Q: What does r2SCAN give for rhombohedral Cu5Zn5Ga2 [R-3m]?
A: The energy above hull is 65 meV/atom, the cohesive energy is 2.77 eV/atom, the states at Fermi level is 0.21 per eV per atom, the unenhanced Sommerfeld coefficient is 5.9 mJ/(mol K²) and the density is 7.94 g/cm³.

Task: estimate the PBEsol+DMFT result for a (11-20) slab of trigonal MoAlN2 [P3m1] (thickness t = 4.5 Å).
Answer: electronic heat capacity coefficient γ 3.088 mJ/(mol K²)

Q: What does PBEsol+DMFT give for Ti2InN [R3m] (on the lattice of Hf2InN)?
A: The electronic heat capacity coefficient γ is 8.808 mJ/(mol K²).

Q: What does r2SCAN give for orthorhombic Li3AuS2 [Ibam]?
A: The isochoric heat capacity (50 K) is 30.0 J/(mol K), the isochoric heat capacity (100 K) is 67.8 J/(mol K), the isochoric heat capacity (200 K) is 114.6 J/(mol K), the isochoric heat capacity (298 K) is 132.0 J/(mol K), the isochoric heat capacity (600 K) is 144.6 J/(mol K) and the isochoric heat capacity (1000 K) is 147.6 J/(mol K).

Q: What does PET-OMAD-S (machine-learned potential) give for cubic RhAl3 [Pm-3n]?
A: The lowest optical phonon at the zone centre (negative if imaginary) is 134.0 cm⁻¹, the mean linear thermal expansion coefficient at 300 K is 13.95 10⁻⁶/K, the mean Grüneisen parameter at 300 K is 2.196, the heat capacity at constant pressure at 300 K is 91.44 J/(mol K) and the entropy at 298.15 K is 110.00 J/(mol K).

Task: estimate the PBEsol+DMFT result for a (010) slab of monoclinic La2Co2Ge2N [C2/m] (thickness t = 3.9 Å).
Answer: electronic heat capacity coefficient γ 16.996 mJ/(mol K²)

Task: estimate the r2SCAN result for ScPt3 [P63/mmc].
Answer: energy above hull 35 meV/atom, cohesive energy 6.35 eV/atom, states at Fermi level 0.73 per eV per atom, unenhanced Sommerfeld coefficient 6.88 mJ/(mol K²), density 16.55 g/cm³ and formation energy with spin-orbit coupling -1.051 eV/atom
In the lab, ScPt3 (Pm-3m) shows a formation enthalpy of -380 kJ/mol.

Q: What does r2SCAN give for hexagonal BaLaSi4N7 [P6_3mc]?
A: The isochoric heat capacity (50 K) is 32 J/(mol K), the isochoric heat capacity (100 K) is 81 J/(mol K), the isochoric heat capacity (200 K) is 156 J/(mol K), the isochoric heat capacity (298 K) is 209 J/(mol K), the isochoric heat capacity (600 K) is 282 J/(mol K) and the isochoric heat capacity (1000 K) is 308 J/(mol K).

Q: What does PBEsol+DMFT give for TiNiCo5 [P4/mmm]?
A: The electronic heat capacity coefficient γ is 94.71 mJ/(mol K²).

Task: estimate the PBEsol+DMFT result for orthorhombic ruthenium diboride (RuB2).
Answer: electronic heat capacity coefficient γ 1.491 mJ/(mol K²)
Experimentally, it has a Sommerfeld coefficient of 1.65 mJ/(mol K²) (from 0.085 to 3 K, from the heat capacity, on a polycrystal).

Q: What does PBEsol+DMFT give for orthorhombic VWMo2Si8 [Pmmm]?
A: The electronic heat capacity coefficient γ is 10.14 mJ/(mol K²).

Q: What does r2SCAN give for tetragonal Y3MgCo2 [P4/mmm]?
A: The energy above hull is 0.0 meV/atom, the cohesive energy is 4.05 eV/atom, the states at Fermi level is 0.44 per eV per atom, the unenhanced Sommerfeld coefficient is 6.24 mJ/(mol K²) and the density is 5.03 g/cm³.